Simulation summary

Q: What does r2SCAN meta-GGA give for LiCaUN3 in #11?
A: The volume is 14.5 Å³ per atom.

Task: estimate the r2SCAN meta-GGA result for CrB-type VB.
Answer: volume 9.0 Å³ per atom
Experiment gives it a volume of 9.43 Å³/atom (diffraction).

Task: estimate the HSE06 hybrid DFT result for RbCaMn2Cl8 in #147.
Answer: sizes of the largest moments within atomic spheres (Mn) 4.04 μB

Q: What does r2SCAN with HSE06 band edges give for substitutional carbon on the gallium site (C(Ga)) in zinc-blende GaAs (under the most favorable growth conditions for the defect)?
A: The formation energy with Fermi level at valence band top (charge +1) is 3.33 eV, the formation energy with Fermi level at valence band top (charge 0) is 4.20 eV, the formation energy with Fermi level at valence band top (charge -1) is 5.39 eV and the formation energy with Fermi level at valence band top (charge -2) is 7.11 eV.

Task: estimate the r2SCAN meta-GGA result for the Fe6Ga2B(11-20) surface in #189 (terminated by Fe over 2 Fe).
Answer: work function 4.50 eV

Task: estimate the PBEsol on HSE06 bands + spin-orbit coupling result for AlBNP in #156 ((0001) plane strained biaxially by -0.75%).
Answer: electron mobility at 300 K (mean over directions) 390.1 cm²/(V s), electron mobility at 300 K (in the strained plane, on average) 324.4 cm²/(V s), electron mobility at 300 K (normal to the strained plane) 521.7 cm²/(V s), hole mobility at 300 K (mean over directions) 204.5 cm²/(V s), hole mobility at 300 K (in the strained plane, on average) 282.5 cm²/(V s) and hole mobility at 300 K (normal to the strained plane) 48.48 cm²/(V s)

Task: estimate the r2SCAN meta-GGA result for Ca2Pt2Ge in #43.
Answer: unscreened plasma energy of free electrons 2.84 eV, least unscreened plasma energy over polarisations 1.81 eV, lowest plasmon 11.59 eV, plasmonic quality −ε1/ε2 at 633 nm 0.15, sunlight absorbed by an opaque piece 45 % and daylight through a 10 nm film 33 %

Task: estimate the r2SCAN meta-GGA result for Fe2Rh5Ir in #139.
Answer: states at Fermi level with spin-orbit coupling 0.91 per eV per atom and cohesive energy with spin-orbit coupling 5.34 eV/atom

Task: estimate the HSE06 + spin-orbit coupling result for conduction-band electrons in LiSr3NbO6 in #167.
Answer: highest power factor over relaxation time (300 K) 20 ×10¹⁰ W/(m K² s), highest power factor over relaxation time (600 K) 33 ×10¹⁰ W/(m K² s) and highest power factor over relaxation time (900 K) 36 ×10¹⁰ W/(m K² s)

Q: What does r2SCAN meta-GGA give for K3NpSi2O8 in C2/m?
A: The site moments (Np) is 1.81 μB.

Task: estimate the r2SCAN meta-GGA result for the (103) surface of Mg4Ag5Cd in P4/mmm.
Answer: surface energy 1.03 J/m²

Task: estimate the r2SCAN meta-GGA result for RuCuAl in #65.
Answer: colour CIELAB (L*) 79, colour CIELAB (a*) 1, colour CIELAB (b*) 3 and colour CIELAB (C*) 3